Simulation summary

Calculations on V3Pd (Fm-3m, no. 225) with DFT-r2SCAN yield a ΔEf of -0.02 eV/atom.
Calculations on Sr3Cr2O8 (R-3m, no. 166) with r2SCANh yield a net magnetization of 0.15 μB per atom. Experiment gives Sr3Cr2O8 (monoclinic, orbitally ordered, C2/c) a saturation moment per atom of 0.1515 μB (single crystal, in a saturating field, 1.5 K, pulsed high-field magnetisation).
Calculations on a-La0.89Al0.11O1.5 with r2SCAN+rVV10 (remark: a learned potential made the glass) yield an average Born effective charge of Al of 2.56 e, an average Born effective charge of La of 4.05 e and an average Born effective charge of O of -2.58 e.
With r2SCAN with HSE06 band edges, we obtain for the In/Si(111) metal-semiconductor junction an n-type Schottky barrier height of 0.734 eV and a p-type Schottky barrier height of 0.385 eV. In experiments on In on Si, the Schottky barrier for electrons is 0.66 eV (n-type Si, electrochemically deposited polycrystalline metal, I-V).
Calculations on the Pd6SiSb2 (10-10) surface (P-62m, no. 189) (18.1 Å film) with DFT-r2SCAN yield a WF of 4.70 eV.
Calculations on RbGa(SeO4)2 (C2/m, no. 12) with DFT-r2SCAN yield an electron effective mass along b of 0.41 m₀, an electron effective mass along a direction 5° from [100] of 0.64 m₀ and an electron effective mass along a direction 5° from the reciprocal axis c* of 0.85 m₀.
Calculations on n-type carriers in Sr4SnSe5 (I4, no. 79) with r2SCAN + spin-orbit coupling yield a 900 K Seebeck coefficient when doped to 1e+18 carriers per cubic centimeter of -703 uV/K, a 900 K Seebeck coefficient when doped to 1e+19 carriers per cubic centimeter of -505 uV/K, a 900 K Seebeck coefficient when doped to 1e+20 carriers per cubic centimeter of -306 uV/K and a 900 K Seebeck coefficient when doped to 1e+21 carriers per cubic centimeter of -103 uV/K.
With DFT-r2SCAN, we obtain for YMgCo2Ni2 (Imm2, no. 44) a net magnetization of 0.57 μB per atom.